monoclinic Zn2HfTiN4 (space group Cc, no. 9) was studied in r2SCAN, where its volume per atom equals 11.4 Å3/atom.
Experiment gives AgBiTe2 (P-3m1) a volume of 29.89 Å³/atom (diffraction). rhombohedral AgBiTe2 (space group R-3m, no. 166) (initially R-3m) was studied in PET-OMAD-S (machine-learned potential), where its volume per atom equals 28.2 Å3/atom.
Within r2SCAN, monoclinic Cs3KSnO4 (space group Cc, no. 9) is found to have a volume per atom of 24.5 Å3/atom.
Within r2SCAN, Ti4Cr2AlC5 (space group P63/mmc) is found to have a volume per atom of 10.8 Å3/atom.
SnSi2 (space group Pm) was studied in PET-MAD-S 1.6 (machine-learned potential), where its volume per atom equals 24.6 Å3/atom.
trigonal CoAu5Ga2Bi2 (space group P3m1, no. 156) was studied in PBEsol, where its volume per atom equals 20.4 Å3/atom.
orthorhombic YIrS3 (space group Pnma, no. 62) was studied in r2SCAN, where its volume per atom equals 18.5 Å3/atom.
triclinic C12H8N2Te4 (space group P-1, no. 2) ((001) biaxial strain, ε = +1%) was studied in rVV10, where its volume per atom equals 13.3 Å3/atom.
tetragonal BaZnSe2 (space group P42/m, no. 84) was studied in r2SCAN+rVV10, where its volume per atom equals 34.8 Å3/atom.
monoclinic Cd4Hg2SeTe5 (space group Cm, no. 8) (P = 1 GPa) was studied in r2SCAN, where its volume per atom equals 33.5 Å3/atom.
Within TM, AgB (space group P-3m1) is found to have a volume per atom of 12.4 Å3/atom.
monoclinic Fe2Pd4Cu3 (space group C2/m, no. 12) was studied in r2SCAN, where its volume per atom equals 13.3 Å3/atom.
orthorhombic Rh6Cu3SnSi2 (space group Immm, no. 71) was studied in optPBE-vdW, where its volume per atom equals 13.7 Å3/atom.
Ba6PdSb2 (space group P-62m) was studied in r2SCAN+rVV10, where its volume per atom equals 39.7 Å3/atom.
Within r2SCAN, trigonal Ni9In3H2 (space group P-3m1, no. 164) is found to have a volume per atom of 11.0 Å3/atom.
Within r2SCAN, orthorhombic V13Rh3 (space group Amm2, no. 38) is found to have a volume per atom of 13.2 Å3/atom.